r2SCAN+rVV10 predicts that monoclinic Cs1 Se3 Te1 [P2_1/c, No. 14] has a magnetization M of 0.00 μB per atom.
r2SCAN+rVV10 predicts that orthorhombic Nb1 O8 Ti2 V1 [C222, No. 21] has an electronic DOS in a window of about ±0.4 eV centered on the Fermi energy of 0.312 states/eV per atom, a spin polarisation of the electronic states near the Fermi level of 86.94 % and a largest atomic spin magnetic moment of 1.666 μB.
r2SCAN predicts that Heusler Fe2VGa has a mass per unit volume of 7.93 g/cc, an energy above the lowest-energy combination of other phases of 16 meV per atom, a cohesion energy of 4.37 eV per atom and a D(EF) of 0.35 per eV per atom.
HSE06 gives LiGaH4 [I-4] a calculated minimum direct energy gap of 6.80 eV.
PBEsol predicts that tetragonal Al1 Ge1 Na1 [P4/nmm, No. 129] has a formation energy per atom of -0.20 eV per atom.
PET-OMat-S (machine-learned potential) gives gamma-zirconium monohydride (strained +0.75% in shear between [001] and [100]) a total energy per atom referenced to zero strain of 0.135 meV per atom and a tangential stress of 0.364 GPa.
PBEsol gives tetragonal Al1 Ga1 K1 [P4/nmm, No. 129] a ρ(300 K) of 47.5 μΩ cm.
r2SCAN gives fluorite-type purple plague an electrical resistivity of a square nanowire 8 nm wide at room temperature (r2SCAN) of 16.3 μΩ cm and an electron thermal conductivity ke at room temperature of 122 W/(m K).
HSE06@PBE predicts that a (001)-oriented surface of orthorhombic InSe (indium monoselenide) [Pnnm, No. 58] (10.3 Å thick film) has a calculated Eg^dir of 1.254 eV. In the lab, bulk InSe (hexagonal layered) shows a smallest direct gap of 1.4 eV.
HSE06@PBE predicts that cubic boron arsenide [F-43m, No. 216] (uniaxial [001] strain of +0.8%) has a calculated Eg^dir of 4.045 eV. In experiments on unstrained BAs (F-43m), the smallest direct gap is 4.12 eV (298 K, ellipsometry).
optB86b-vdW gives tetragonal I2 Pt2 Se1 [I-4m2, No. 119] a formation energy per atom of -0.10 eV per atom.
PBEsol gives geikielite (magnesium titanate) [R-3, No. 148] a mean atomic volume of 10.2 Å3/atom. As measured, MgTiO3 (R-3) has a volume of 10.26 Å³/atom (diffraction).
r2SCAN+rVV10 gives Be2P2O7 [C2/m] a mass per unit volume of 2.31 g/cc, an energy above the lowest-energy combination of other phases of 20 meV per atom and a cohesion energy of 5.81 eV per atom.
r2SCAN predicts that alpha-Sn [Fd-3m] (-0.8% uniaxial strain along [110]) has a mass per unit volume of 5.589 g/cc, a mean nearest-neighbour distance of 2.837 angstrom, a minimum distance from Sn to its nearest neighbors of 2.837 angstrom, a longest Sn–X distance (X = first-shell neighbor) of 2.843 angstrom and a strain averaged over the two transverse directions of 0.196 %. Measurements on unstrained Sn (grey, Fd-3m) find a density of 5770 kg/m³ (298 K).
LDA predicts that half-Heusler ZrCoSb (cell parameters taken from ZrCoBi) has a calculated Eg^dir of 1.702 eV.
PBE predicts that tetragonal Al1 Au1 Se2 [I-42d, No. 122] has a mass per unit volume of 6.36 g/cc, an energy above the lowest-energy combination of other phases of 92 meV per atom, a cohesion energy of 3.41 eV per atom and a D(EF) of 0.00 per eV per atom.
r2SCAN, from the optical spectrum gives cubic As1 Pd1 Sb1 [P2_13, No. 198] a free-carrier plasma energy of 2.55 eV.
PBEsol gives anatase titanium dioxide ((001)-plane biaxial strain: +2%) a calculated band-gap energy of 1.90 eV. In the lab, unstrained TiO2 (anatase, I41/amd) shows a band gap of 3.2 eV (bulk value).
r2SCAN predicts that monoclinic Fe1 Si2 Y2 [C2/m, No. 12] has a calculated band-gap energy of 0.00 eV.
r2SCAN predicts that trigonal Ca1 Cd1 Mn1 P2 [P3m1, No. 156] has a largest site-resolved magnetic moment of 4.10 μB, a μ0M of 0.00 T and a ferromagnetic stabilization energy relative to the lowest competing magnetic order of -126 meV per magnetic atom.
PBE gives rhombohedral Cd3 Hg1 Te4 [R3m, No. 160] a formation energy per atom of -0.38 eV per atom.
a learned potential, harmonic, on a structure that the potential relaxed and DFT didn't predicts that trigonal Fe2 O4 Sr1 [P-31m, No. 162] has a MLIP-predicted lowest ω_opt(Γ) (< 0 if imaginary) of -79 cm-1, a maximum phonon frequency at Γ from a machine-learned interatomic potential (no NAC) of 849 cm-1, a lowest cell-doubling zone-boundary phonon frequency (MLIP, imaginary modes shown as negative) of -74 cm-1, a most negative phonon frequency (MLIP, 0 if no imaginary modes) of -79 cm-1 and a maximum phonon frequency (machine-learning potential) of 867 cm-1.
PBEsol predicts that tetragonal Al1 Ga1 P2 [P-4m2, No. 115] ((001)-plane biaxial strain: -2%) (remark: doubtful) has an average in-plane stress (tensile positive) of -2.984 GPa.
mBJ predicts that orthorhombic Al3 N1 P2 [Cmc2_1, No. 36] (remark: doubtful) has a mh* (harmonic average over directions) of 0.679 mₑ.